Experimental results

Cs3CaBiP4O14 (P212121, Z = 4, 293 K, diffraction) by measurement -> unit-cell volume 1543 Å³